We ran r2SCAN with HSE06 band edges on N at the O position in orthorhombic Ag2O3 (Fdd2, orthorhombic) (site 16b at 0.02 0.33 0.12) and found that its transition level above valence band (+1/0) is 0.74 eV, its transition level below conduction band (+1/0) is 1.02 eV, its transition level above valence band (0/-1) is 1.71 eV and its transition level below conduction band (0/-1) is 0.04 eV.
We ran vdW-DF-cx on monoclinic MoP2 (C2/m, monoclinic) and found that its density of states within about 0.2 eV of the Fermi level is 0.235 states/eV per atom.
We ran HSE06 on monoclinic Li2ThS3 (C2/m, monoclinic) and found that its calculated band gap is 3.37 eV.
We ran r2SCAN on tetragonal Cs2PoBrCl5 (I4mm, tetragonal) (+3% biaxial strain in the (100) plane, other dimensions held) (remark: without LO-TO splitting) and found that its highest zone-center phonon frequency is 272 cm⁻¹.
We ran r2SCAN on monoclinic Sm3IrO7 (Pm, monoclinic) and found that its formation energy is -2.87 eV per atom.
We ran r2SCAN+SOC on tetragonal Y3AgZn2 (P4/mmm, tetragonal) and found that its calculated band gap is 0.00 eV.
We ran r2SCAN+rVV10 on trigonal Mn3Si2Te6 (P-31c, trigonal) (at 600 K) and found that its lattice thermal conductivity (a) is 0.82 W/(m K), its lattice thermal conductivity (b) is 0.82 W/(m K) and its lattice thermal conductivity (c) is 0.60 W/(m K).
When tetragonal La4FeBi2 (I4/mmm, tetragonal) is calculated with r2SCAN+rVV10, the colour CIELAB (L*) is 70, the colour CIELAB (a*) is 2, the colour CIELAB (b*) is -4 and the colour CIELAB (C*) is 4.
When orthorhombic PaNp2O6 (Immm, orthorhombic) is calculated with r2SCAN+U, the electrons per atom (filled shells, Pa 6d) is 1.5, the band centre from the Fermi level (filled shells, Pa 6d) is -6.09 eV, the electrons per atom (filled shells, Pa 5f) is 1.5, the band centre from the Fermi level (filled shells, Pa 5f) is -4.45 eV, the electrons per atom (filled shells, Np 6d) is 1.3 and the band centre from the Fermi level (filled shells, Np 6d) is -5.62 eV.
When Sb2Al2NAs3 (P-4m2) is calculated with r2SCAN, the density is 4.702 g/cm³, the mean distance to the nearest neighbour is 2.393 Å, the lattice constant a is 4.127 Å, the lattice constant c is 11.12 Å and the mean distance from the Sb site to its 2 nearest neighbours is 2.255 Å.
When Si at the Ga position in monoclinic LiGaW2O8 (P2/c, monoclinic) is calculated with r2SCAN with HSE06 band edges (remark: further charges may be stable), the unpaired electrons (charge +1) is 0.00 and the unpaired electrons (charge 0) is 1.
We ran HSE06 + spin-orbit coupling on tetragonal AgInS2 and found that its undoped Seebeck coefficient with scattering by density of states (900 K) is -825 μV/K.
When tetragonal BaHfWO6 (P41, tetragonal) is calculated with the learned potential PET-MAD, at its own relaxed structure and not DFT's, the volume in a learned potential, at its own relaxed structure is 15.62 Å³ per atom, the formation energy in a learned potential, at its own relaxed structures is -3.049 eV per atom and the energy above rivals in a learned potential, at its own relaxed structures is 148 meV per atom.
We ran r2SCAN on FePt5Cu2 (I4/mmm) and found that its shear modulus is 84.0 GPa, its Young's modulus is 225 GPa, its Poisson ratio is 0.34, its density is 17.1 g/cm³, its hydrostatic bulk modulus is 230 GPa and its universal anisotropy index is 0.69.
We ran r2SCAN on monoclinic AgZnGa4 (P2/c, monoclinic) and found that its resistivity times mean free path along worst axis is 13.2 ×10⁻¹⁶ Ω m².
When tetragonal Ca2Rh3PtSi4 (P-4m2, tetragonal) is calculated with r2SCAN, the plasma frequency is 4.12 eV, the rms Fermi velocity is 4.27 ×10⁵ m/s, the resistivity times mean free path is 13.8 ×10⁻¹⁶ Ω m², the lowest plasma frequency is 2.91 eV, the highest plasma frequency is 4.61 eV and the resistivity times mean free path along best axis is 11.4 ×10⁻¹⁶ Ω m².
When BN (F-43m) (on the r2SCAN structure) is calculated with PBEsol (remark: on the structure from r²SCAN), the electronic permittivity is 4.64. As measured, it has an electronic permittivity of 4.5.
We ran r2SCAN on monoclinic Hf3RhGe3 (C2/m, monoclinic) and found that its plasma frequency is 2.75 eV, its rms Fermi velocity is 3.71 ×10⁵ m/s, its resistivity times mean free path is 26.2 ×10⁻¹⁶ Ω m², its lowest plasma frequency is 2.43 eV, its highest plasma frequency is 3.19 eV and its resistivity times mean free path along best axis is 20.1 ×10⁻¹⁶ Ω m².
When orthorhombic SrLaAuSeS2 (Cmcm, orthorhombic) is calculated with r2SCAN+rVV10, the band centre from the valence band top (filled shells, Se 4p) is -2.46 eV, the electrons per atom (filled shells, S 3p) is 4.9 and the band centre from the valence band top (filled shells, S 3p) is -2.28 eV.
When Au2Ga2Se3Te (C2) is calculated with SCAN0, the calculated band gap is 1.47 eV.
When cubic SnS2 (Fd-3m, cubic) is calculated with r2SCAN, the lattice thermal conductivity in its best direction at 300 K by the Boltzmann equation in r2SCAN is 6.50 W/(m K).
We ran r2SCAN on La2YMg (Imm2) and found that its cohesive energy is 3.45 eV/atom and its density is 4.86 g/cm³.
When C17H38N4O3 (P1) is calculated with r2SCAN+rVV10, the electron mass (at 4° from a) is 3.8 m_e, the electron mass (at 17° from b) is 20 m_e and the electron mass (at 6° from the normal to the ab plane) is 46 m_e.
We ran r2SCAN on trigonal SrPdWO6 (P312, trigonal) (at 600 K) and found that its cubic forces at classical thermal displacements percent of harmonic is 23, its four phonon percent of heat carrying phonons scattering is 10 and its tunnelling percent of conductivity is 15.
When CdSe/Zn0.625Mg0.375S0.1875Te0.8125 on CdSe(001) is calculated with HSE06 + spin-orbit coupling, the electron barrier from the first layer into the second is 1.12 eV, the hole barrier from the first layer into the second is -0.410 eV, the calculated first layer's gap is 1.39 eV and the calculated second layer's gap is 2.09 eV.
When La (001) on Y-terminated YB2 (0001) is calculated with r2SCAN+rVV10, the work of separation is 1.65 J/m², the work of adhesion (at most twice the metal's surface energy) is 1.65 J/m² and the contact angle is 14 degrees.
When rhombohedral ordered Sc2Mg0.5Zn0.5Pd (R-3m, rhombohedral) is calculated with r2SCAN, the mean Bader charge (Sc) is 1.46 e, the mean Bader charge (Mg) is 1.14 e, the mean Bader charge (Pd) is -2.83 e and the mean Bader charge (Zn) is -1.33 e.
When a trigonal Li2Mg3VMo6N12(0001) slab (P-31m, trigonal) is calculated with r2SCAN, the surface energy is 2.04 J/m².
We ran r2SCAN on orthorhombic La2CuAg2 (Amm2, orthorhombic) and found that its interband ε2 (3 eV) is 7.9 and its interband ε2 (5 eV) is 5.3.
We ran r2SCAN on tetragonal Pd9PtSn2 (P4/mmm, tetragonal) and found that its field gradient Vzz (Sn) is -1.94 ×10²¹ V/m² and its field gradient's asymmetry (Sn) is 0.00.
When tetragonal SrTaIr2Al (I-4m2, tetragonal) is calculated with r2SCAN, the reflectance (450 nm) is 48 %, the reflectance (550 nm) is 47 %, the reflectance (633 nm) is 47 % and the reflectance (650 nm) is 45 %.
When monoclinic Sr2EuRuO6 (P21/c, monoclinic) (at 600 K) is calculated with r2SCAN, the frequency below which heat is carried (50%) is 56 cm-1 and the frequency below which heat is carried (90%) is 160 cm-1.